Computed values

| formula | space group | case | experimental value | theory | remark | result |
|---|---|---|---|---|---|---|
| Tb3ReO7 | Amm2, No. 38 | T = 300 K | - | DFT-r2SCAN | - | κL 3.0 W/m·K; kL (no isotope scattering) 3.0 W/m·K; polycrystalline lattice thermal conductivity (100 nm grain size) 2.3 W/m·K; phonon thermal diffusivity Dph 1.2 mm²/s; ρc_v 2.53 MJ/(m³ K); heat-capacity-weighted anharmonic phonon linewidth as a percentage of frequency 3.5 |
| Li2CdBr4 | P-42m, No. 111 | - | - | TASK | - | theoretical band gap 5.1 eV |
| HfSiO4 | I41/amd | La on Hf's site next to P on Si's site | - | DFT-r2SCAN | - | metastable (0/-) acceptor level above the valence band 5.80 eV; metastable (-/2-) double acceptor level above the valence band 4.33 eV |
| Ba3Ag3Ga8 | Immm, No. 71 | - | - | DFT-r2SCAN | - | minimum Ga–Ga interatomic distance 2.69 angstrom; nearest-neighbour Ag–Ga distance 2.72 angstrom; nearest-neighbour Ba–Ga distance 3.32 angstrom |
| Hg2OCl | P2/c | - | - | r²SCAN+rVV10 | - | E_form -0.5 eV/atom |
| Zr4CN3 | P-3m1 | - | - | r²SCAN-L | - | E_form -1.6 eV/atom |
| K2S3 | Cmc2_1, No. 36 | - | - | r²SCAN and r²SCAN+rVV10 | - | electronic dielectric constant 3.87; ε_ionic 2.72; refractive index n 1.97; refractive index anisotropy (Δn) 0.400; sub-bandgap reflectance 0.106; electronic part of the polarisability (αel) 15.4 Å³ per formula unit |
| Nb4GaC2S | P-6m2, No. 187 | - | - | DFT-r2SCAN | - | Nb 4d contribution to N(EF) in states per eV per Nb atom 0.53; Ga 4s contribution to N(EF) in states per eV per Ga atom 0.032; Ga 4p contribution to N(EF) in states per eV per Ga atom 0.14; C 2p contribution to N(EF) in states per eV per C atom 0.077; S 3p contribution to N(EF) in states per eV per S atom 0.095 |
| YCo4Ge | Cmmm, No. 65 | - | - | DFT-r2SCAN | - | Bader volume averaged over Y sites 14.5 Å^3; Bader volume averaged over Co sites 13.4 Å^3; Bader volume averaged over Ge sites 18.7 Å^3 |
| AgCrF6 | P-1 | at 300 K | - | r²SCAN+U | - | κL 3.1 W/m·K; kL (no isotope scattering) 3.1 W/m·K; polycrystalline lattice thermal conductivity (100 nm grain size) 2.5 W/m·K; phonon thermal diffusivity Dph 1.2 mm²/s; ρc_v 2.65 MJ/(m³ K); heat-capacity-weighted anharmonic phonon linewidth as a percentage of frequency 3.8 |
| Fm-3m Ir(111) on P63/mmc Os(0001) | - | - | - | r²SCAN+rVV10 | - | work of separation 6.64 J/m²; minimum interfacial distance 2.68 angstrom; Φ(Ir) − Φ(Os) 0.150 eV |
| La2NiSnO6 | P2_1/c, No. 14 | - | - | r²SCAN+U | - | formation energy relative to the convex hull 4 meV atom⁻¹; crystallographic density Dx 7.07 g cm⁻³; ΔEf with SOC -2.783 eV/atom |
| Sr3AcMn2O8 | Amm2, No. 38 | T = 600 K | - | r²SCAN+U | metallic, and in good metals electrons carry most of the heat; the lattice part leaves out scattering by electrons, so may be too high | phonon thermal conductivity along the a axis 2.6 W/m·K; κ_lat (b axis) 2.6 W/m·K; κL along c 2.1 W/m·K |
| SrCu2AlSi | Imm2, No. 44 | - | - | DFT-r2SCAN | - | average interband ε₂ between 800 and 2500 nm 16 |
| Cs2Cu3ZnF12 | R-3m | - | - | DFT-r2SCAN | - | total magnetic moment per atom 0.1 μB/atom |
| CaCu2Al | R-3m, No. 166 | - | - | DFT-HSE06 | without LO-TO splitting | maximum zone-center phonon frequency (no LO-TO splitting) 319 cm-1 |
| FeRh2Pd | R-3m, No. 166 | - | - | DFT-r2SCAN | - | R at λ = 450 nm 69 %; R at λ = 550 nm 71 %; R at λ = 633 nm 74 %; R at λ = 650 nm 74 % |
| cubic perovskite BaMoO3 | Pm-3m, No. 221 | (001) plane strained biaxially by +3.6% | - | DFT-PBEsol | without LO-TO splitting | maximum zone-center phonon frequency (no LO-TO splitting) 607 cm-1 |
| PdNiGe(10-10) surface | P-62m, No. 189 | 10.8 Å thick film | - | r²SCAN+rVV10 | - | near-Fermi-level density of states (DOS, window half-width ≈ 0.2 eV) 0.416 states/eV per atom |
| Co5Pd | P-3m1, No. 164 | under 15 GPa | - | MEAM (force field) | - | lowest ω_opt(Γ) (< 0 if imaginary) 79.88 cm-1 |
| KNa2LaBr6 | R3, No. 146 | - | - | DFT-HSE06 | - | theoretical direct gap Eg^dir 5.83 eV; theoretical Eg^SOC 5.62 eV; theoretical lowest direct energy gap with spin–orbit effects 5.69 eV |
| ThAgPO | P4/nmm, No. 129 | - | - | DFT-r2SCAN | - | mean phonon frequency 206 cm-1; Debye temperature θD from the average phonon frequency 395 K; largest gap in the phonon spectrum 0 cm-1; zero-point vibrational energy 38.3 meV atom⁻¹; specific heat capacity at constant volume cV (T = 298 K) 0.233 J/g·K |
| SrTi4O8 | P-1, No. 2 | - | - | r²SCAN+U | - | bulk modulus 84 GPa |
| LaAgSeS | R-3m, No. 166 | holes in the valence band | - | r²SCAN + spin-orbit coupling | - | highest power factor normalised by the relaxation time at 300 K 11 ×10¹⁰ W/(m K² s); highest power factor normalised by the relaxation time at 600 K 32 ×10¹⁰ W/(m K² s); highest power factor normalised by the relaxation time at 900 K 49 ×10¹⁰ W/(m K² s) |
| WS2 | Pa-3, No. 205 | - | WS2 (phase not stated): band gap 1.4 eV (indirect, multilayer) | LDA (VWN) | - | theoretical band gap 0.0 eV |
| hcp In | P63/mmc | - | In (I4/mmm): plasma energy 10.9 eV (unrestricted Drude plus two-Lorentz fit) | DFT (LDA) | - | near-Fermi-level density of states (DOS, window half-width ≈ 0.2 eV) 0.472 states/eV per atom; Fermi velocity averaged over the Fermi surface 13.11 10⁵ m/s; intraband plasma frequency ωp (isotropic average) 9.886 eV; ab-plane unscreened plasma frequency 9.519 eV; Drude plasma energy ħω_p along the c axis 10.58 eV; ρ0λ averaged over transport directions 7.497 10⁻¹⁶ Ω m² |
| MgTe2 | Pnnm, No. 58 | Be-for-Mg substitution, substitution level 1/16 | - | r²SCAN+D3(BJ)-ATM | - | theoretical largest gap near EF 0.940 eV; theoretical energy of the lowest unoccupied state relative to the highest occupied state 0.940 eV |
| Ga8RhSe7 | C2/m, No. 12 | closely spaced impurity pair | - | WC | doubtful | total spin moment ms of the cell 0.015 Bohr magnetons; largest single-site spin moment (m_max) 0.005 Bohr magnetons |
| Zn0.6Y0.4O0.73N0.31/InGaSb2 | - | - | - | r²SCAN with hybrid band edges | a learned potential made the glass; this method failed its lab check | electron barrier height 1.271 eV; hole barrier height 1.633 eV |
| Nb3Cu | Pm-3n, No. 223 | - | - | DFT-r2SCAN | - | Poisson's ratio νH in the Hill approximation 0.330; polycrystalline longitudinal elastic wave velocity vl 5.592 km/s; transverse wave speed cT in a polycrystalline solid 2.820 km/s; Debye temperature derived from elastic moduli 369.1 K |
| wolframite-type InVO4 | - | F-for-O substitution, 4g position, fractional coordinates 0.29, 0.4, 0.04, growth environment where the defect forms most readily | - | r²SCAN with HSE06 band edges | further charges may be stable | E_f(q = +1, EF = E_VBM) -2.26 eV |
| Y2Rh3IrSi4 | P-4m2 | - | - | DFT-r2SCAN | - | density of states at the Fermi level 0.39 per eV per atom |